Computed values

Crystal & Symmetry & System & measured & Theory & Remark & Result \\
\hline
BeHgS$_{2}$ & Pna2$_{1}$ & sulfur on the mercury site (S$_{\mathrm{Hg}}$), in the growth that favours it most & - & r2SCAN with HSE06 band edges & - & formation energy with the Fermi level at midgap 1.86 eV \\
InPdSb & F-43m & - & - & r2SCAN & - & compression modulus 91 GPa \\
Sc$_{2}$Sr$_{3}$O$_{6}$ & I4/mmm & magnesium-for-scandium substitution (Mg$_{\mathrm{Sc}}$), in the growth that favours it most & - & r2SCAN with HSE06 band edges & - & E$_{f}$(q = +1, E$_{F}$ = E$_{VBM}$) 0.93 eV; E$_{f}$(q = -1, E$_{F}$ = E$_{VBM}$) 1.66 eV \\
Al$_{3}$LaCaO$_{7}$ & Cmm2 & - & - & r2SCAN & - & elastic stiffness constant C$_{11}$ 215 GPa; elastic stiffness constant C$_{12}$ 69.0 GPa; elastic stiffness constant C$_{13}$ 63.9 GPa; elastic stiffness constant C$_{22}$ 246 GPa; elastic stiffness constant C$_{23}$ 78.9 GPa; elastic stiffness constant C$_{33}$ 200 GPa \\
ScTlFr$_{2}$Cl$_{6}$ & Fm-3m & - & - & PBEsol & - & cell volume per atom 32.9 A^3/atom \\
Sc$_{2}$O & I4$_{1}$/amd & compare: mixture & - & PBEsol against the same mixture relaxed again & - & E(compound) − E(competing-phase mixture) in PBEsol -65 meV atom⁻¹ \\
R-3m Sr3V2O8(0001) on R-3c Al2O3(0001) & - & - & - & r2SCAN+rVV10 & - & interfacial work of separation 2.01 J/m^2; shortest nearest-neighbor distance across the interface 1.80 Å; interface dipole potential -1.79 eV \\
Zn$_{16}$AgMg$_{2}$ & R3m & - & - & r2SCAN & - & ε″ (interband, 3 eV) 11; ε″ (interband, 5 eV) 2.2 \\
GaRhTiMg & F-43m & - & - & LDA (VWN) & - & electron band mass 1.56 mₑ \\
BiSbSe$_{2}$Te & R3m & atomically thin sheet, 1 layer & bulk BiSbSe2Te (tetradymite solid solution, R-3m): band gap = 0.3 eV (77 K, scanning tunneling spectroscopy) & HSE06@PBE & - & theoretical minimum direct band gap 1.598 eV \\
AgBaP$_{3}$O$_{9}$ & P2$_{1}$2$_{1}$2$_{1}$ & - & - & r2SCAN & - & effective mass of electrons along the crystallographic a axis 0.53 mₑ; c-axis electron effective mass 0.57 mₑ; electron effective mass along [010] 0.57 mₑ \\
Ga$_{3}$Ca$_{2}$Ge & Pmm2 & - & - & r2SCAN & - & elastic stiffness constant C$_{44}$ 28.9 GPa; elastic stiffness constant C$_{55}$ 59.6 GPa; elastic stiffness constant C$_{66}$ 29.6 GPa \\
GaSeI & C2/m & on the lattice of AlSeI & - & rVV10 & - & lowest zone-center optical phonon frequency (negative if imaginary) 29.47 cm⁻¹ \\
SnAg$_{2}$Te$_{2}$Se & Cmc2$_{1}$ & p-type carriers & - & HSE06 + spin-orbit coupling & - & maximum PF/τ at 300 K with a Seebeck coefficient of at least 100 μV/K in magnitude 6.7 ×10¹⁰ W/(m K² s) \\
CoFe$_{6}$Ge & P4/mmm & - & - & r2SCAN + spin-orbit coupling & - & magnetocrystalline anisotropy K 0.36 MJ/m³; magnetocrystalline energy 0.030 meV per magnetic atom; μ₀H_K 0.41 T; κ (magnetic hardness) 0.31; theoretical maximum energy product 579 kJ/m³; μ₀M_spin 2.18 T \\
FrCdCmSe$_{3}$ & Cmcm & - & - & r2SCAN+rVV10 & - & formation energy from the elements -1.53 eV per atom \\
IrAcLiO$_{5}$ & C2/c & - & - & r2SCAN & - & electron band mass 2.30 mₑ \\
Sm3Cu3Sb4 & I-43d & - & - & r2SCAN & - & modulus of elasticity in shear 54.5 GPa; Young's modulus (Y) 134 GPa; Poisson's ratio 0.22; mass density 8.31 g/cm³; bulk modulus (K) 80.9 GPa; universal anisotropic index 0.00 \\
Al$_{4}$IrRhSc$_{2}$ & Amm2 & - & - & r2SCAN & - & real relative permittivity (n² − k²) at 633 nm -3.4; imaginary part of the dielectric function at 633 nm 16 \\
zinc-blende indium monophosphide & - & defect pair of a silicon-for-indium substitution and a tin-for-indium substitution (Si$_{\mathrm{In}}$–Sn$_{\mathrm{In}}$) & - & HSE06 & - & association energy for E$_{F}$ at the VBM (positive means attraction) -0.31 eV; association energy for E$_{F}$ at midgap (positive means attraction) -0.31 eV; association energy for E$_{F}$ at the CBM (positive means attraction) -0.31 eV; association energy for neutral pair from neutral constituents (positive means attraction) -0.31 eV \\
SnAg$_{2}$BaSe$_{3}$S & P1 & - & - & HSE06 + spin-orbit coupling & - & largest principal value of the undoped σ/τ tensor at 600 K 0.00023 ×10¹⁸ per Ω m s; largest principal value of the undoped σ/τ tensor at 900 K 0.010 ×10¹⁸ per Ω m s; intrinsic conductivity per relaxation time σ/τ at 600 K along the second most conductive axis 0.00019 ×10¹⁸ per Ω m s; intrinsic conductivity per relaxation time σ/τ at 900 K along the second most conductive axis 0.0082 ×10¹⁸ per Ω m s; intrinsic conductivity per relaxation time σ/τ at 600 K along the least conductive axis 0.00011 ×10¹⁸ per Ω m s; intrinsic conductivity per relaxation time σ/τ at 900 K along the least conductive axis 0.0046 ×10¹⁸ per Ω m s \\
GaMgLa & P-62m & - & - & r2SCAN + spin-orbit coupling & The undoped crystal's own electrons and holes change the coefficient by 10 μV/K or more up to 10²⁰ per cm³ at 300 K, up to 10²¹ at 600 K and up to 10²¹ at 900 K, and the second set's often at heavier doping and lower temperature too. Those values, of which some even have their sign reversed, hang on the overlap, and on giving electrons and holes the same relaxation time. r2SCAN can close a real gap. HSE06 gives these bands no gap & 300 K thermoelectric power (TEP) without doping -25 μV K⁻¹; 600 K thermoelectric power (TEP) without doping -19 μV K⁻¹; 900 K thermoelectric power (TEP) without doping -9 μV K⁻¹ \\
Hg$_{2}$Ag$_{2}$RbF$_{7}$ & Immm & - & - & r2SCAN & - & splitting of the top two valence bands 0.00 eV \\
Bi$_{12}$GeO$_{20}$ & I23 & - & C44 = 25.5 GPa (single crystal, constant electric field) & PBE & - & elastic modulus C$_{33}$ 103 GPa; elastic modulus C$_{44}$ 21.3 GPa; elastic modulus C$_{66}$ 21.3 GPa \\
ZnCu$_{2}$Si$_{2}$ & C2/m & - & - & PBEsol & without LO-TO splitting & highest optical phonon frequency at Γ 456 cm⁻¹ \\
ZnSc$_{2}$SiO$_{6}$ & R3 & - & - & RPA@r2SCAN & - & formation energy from the elements -3.10 eV per atom \\
Co5Ni4 & I4/mmm & - & - & r2SCAN & - & mean density of states in a window of roughly ±0.4 eV centred on E$_{F}$ 0.937 states/eV per atom; spin polarisation of the electronic states near the Fermi level -71.83 %; largest on-site spin moment 1.968 μB \\
C$_{11}$H$_{10}$F$_{2}$O$_{2}$ & P-1 & - & - & r2SCAN+rVV10 & - & elastic stiffness constant C$_{44}$ 4.2 GPa; elastic stiffness constant C$_{55}$ 10.1 GPa; elastic stiffness constant C$_{66}$ 6.7 GPa; elastic stiffness constant C$_{14}$ -2.2 GPa; elastic stiffness constant C$_{15}$ 3.4 GPa; elastic stiffness constant C$_{16}$ -3.2 GPa \\
V$_{5}$O$_{6}$ & P-1 & - & - & r2SCAN & - & modulus of elasticity in shear 83 GPa; Young's modulus (Y) 215 GPa \\
Zn$_{3}$Pd$_{4}$Ti$_{2}$ & C2/m & - & - & r2SCAN & - & ρλ along the worst axis 36.8 ×10⁻¹⁶ Ω m² \\
ordered TiTa$_{0.5}$Nb$_{0.5}$O$_{4}$ & P1 & - & - & r2SCAN+U & - & modulus of elasticity in shear 77 GPa; Young's modulus (Y) 205 GPa \\
InLa$_{4}$ & I4/m & - & - & r2SCAN & metallic, and in good metals electrons carry most of the heat & ratio of bulk to shear moduli (K/G) 1.84; longitudinal acoustic velocity 3.06 km/s; v$_{t}$ 1.72 km/s; average elastic wave velocity v$_{m}$ 1.91 km/s; T$_{Debye}$ 177 K; minimum lattice thermal conductivity 0.35 W/m·K \\